| formula | space group | system | method | remark | result | experiment |
|---|---|---|---|---|---|---|
| antimony(III) chloride (SbCl$_3$) | #194 | - | the Bethe-Salpeter equation (on r2SCAN's bands) | - | binding energy of the lowest singlet exciton by the Bethe-Salpeter equation 1.089 eV; height of the first bright exciton above the lowest singlet 470 meV; total oscillator strength of the first bright exciton 0.38 per nm³; best-polarised oscillator strength of the first bright exciton 0.6 per nm³; height of the lowest singlet exciton above the lowest triplet 819.8 meV | - |
| LaSCl | P4/nmm | - | r2SCAN+D4 | - | lowest optical vibration at Γ 77 cm⁻¹; highest vibration at Γ, with the longitudinal shift 305 cm⁻¹; least principal static permittivity 10.66 | - |
| La$_2$ZrZn$_9$ | #160 | - | r²SCAN | - | formation energy -0.30 eV/atom | - |
| GeTiO$_4$ | #149 | +1% (0001) biaxial strain | PBEsol | doubtful | hole mass (harmonic mean over directions) 2.451 m_e | - |
| CsTlF$_3$ | #148 | - | r²SCAN | - | density 6.00 g/cm³; energy above competing phases -6 meV/atom; cohesive energy 3.53 eV/atom | - |
| defect chalcopyrite cadmium gallium selenide | - | - | PET-OMAD-S (machine-learned potential) | - | volume 25.3 Å³/atom | volume 25.28 Å³/atom (diffraction) |
| HgCdSe2 | I-42d | - | r2SCAN+rVV10 | - | density 6.81 g/cm³; energy above competing phases 17 meV/atom; cohesive energy 2.34 eV/atom | - |
| ordered In$_{0.5}$Ga$_{0.5}$O | #160 | - | HSE06@PBE | - | calculated band gap 0.58 eV | - |
| Li3BaCd2P3 | P63/mmc | - | r2SCAN+rVV10 | - | calculated band gap 1.08 eV | - |
| Pt$_2$SeBr$_2$ | #71 | - | HSE06 | - | calculated least direct gap 1.98 eV | - |
| Tl$_3$IrF$_6$ | #164 | - | r²SCAN | - | density 7.05 g/cm³; energy above competing phases 45 meV/atom; cohesive energy 3.67 eV/atom | - |
| gamma-vanadium dihydride | #225 | - | PBE | - | density 4.72 g/cm³; cohesive energy 3.52 eV/atom; states at Fermi level 0.46 per eV per atom | density 4.51 g/cm³, cohesive energy 3.42 eV per atom |
| RhCuAl$_2$ | #156 | - | optB88-vdW | - | calculated band gap 0.00 eV | - |
| pseudobrookite-type magnesium dititanate | - | +1% (100) biaxial strain | optB88-vdW | doubtful | hole mass (harmonic mean over directions) 1.115 m_e | - |
| double perovskite Sr$_2$CrMoO$_6$ | #225 | - | r²SCAN | - | least plasma energy over polarisations 2.63 eV; share of sunlight that a flat surface absorbs 73 %; plasmonic quality −ε1/ε2 at 633 nm 0.00; reflectance at 633 nm 18 % | - |
| Ba$_2$Cu$_3$O$_4$Br$_2$ | #139 | - | r²SCAN | - | formation energy -1.67 eV/atom | - |
| Y$_4$SiS$_3$ | #139 | - | r²SCAN | - | calculated band gap 0.00 eV | - |
| Na$_2$MnTeO$_6$ | #146 | - | a learned potential, quasi-harmonic to first order, on a structure that the potential relaxed and DFT didn't | - | mean linear thermal expansion at 300 K by a learned potential 11.7 10⁻⁶/K; mean Grüneisen parameter at 300 K by a learned potential 1.10; thermal pressure coefficient at 300 K by a learned potential 2.83 MPa/K; thermal expansion along a at 300 K by a learned potential 6.9 10⁻⁶/K; thermal expansion along b at 300 K by a learned potential 6.9 10⁻⁶/K; thermal expansion along c at 300 K by a learned potential 21.4 10⁻⁶/K | - |
| Cu$_2$MgZrO$_4$ | #10 | - | the Bethe-Salpeter equation (on r2SCAN's bands) | - | binding energy of the lowest singlet exciton by the Bethe-Salpeter equation 0.268 eV; height of the first bright exciton above the lowest singlet 0.000 meV | - |
| Ac$_2$Sn$_2$O$_7$ | #227 | - | r²SCAN | - | magnetic moment 0.00 μB/atom | - |
| CaThTcH$_6$ | #216 | - | r²SCAN | - | formation energy -0.52 eV/atom | - |
| K$_2$NiMnTe$_3$ | #8 | - | HSE06 | - | calculated least direct gap 1.32 eV | - |
| CaH(BH$_4$) | #12 | - | PBEsol | - | calculated least direct gap 3.69 eV | - |
| TaVS$_4$ | #187 | Cr$_{Ta}$, 1 of 4 replaced | PBE+D3(BJ) | - | density of states within about 0.4 eV of the Fermi level 0.476 states/eV per atom; spin polarisation near the Fermi level -27.61 %; net spin moment of the cell 4.574 μB; largest spin moment on one atom 1.213 μB | - |
| Ba(BF4)2 | C2/m | - | r²SCAN | - | electronic permittivity 2.04 | - |
| Mn$_2$RhGe$_2$ | #187 | - | a learned potential, which relaxed it where DFT didn't | - | volume, as a learned potential alone relaxes it 16.04 Å³ per atom; formation energy, as a learned potential alone relaxes it -0.239 eV per atom; energy above rivals, as a learned potential alone relaxes it 114 meV per atom | - |
| Bi2SSeTe | R3m | sheet, 1 layer | SevenNet-l3i5+D3(BJ) (machine-learned potential) | - | cleavage energy 0.42 J/m2 | - |
| Hg$_5$W$_3$S$_6$ | #157 | - | r2SCAN+rVV10 | - | shear modulus 18 GPa; Young's modulus 47 GPa | - |
| corundum-type indium(III) oxide | - | +3% shear deformation between [1$\bar{1}$00] and [0001] | r²SCAN | - | static dielectric constant 12.2 | - |
| B$_5$P$_3$As$_2$ | #160 | - | GFN1-xTB (tight binding) | - | lowest optical phonon at the zone centre (negative if imaginary) 99.47 cm⁻¹ | - |
| ordered Mg$_{0.5}$Zn$_{0.5}$O | #123 | - | HSE06 | doubtful: it includes the strain energy of another functional's geometry | energy of mixing from MgO and ZnO in the Fm-3m structure -3.807 meV/atom | - |
| TiTaMoAl$_5$ | #123 | - | r2SCAN+SOC | - | formation energy -0.29 eV/atom | - |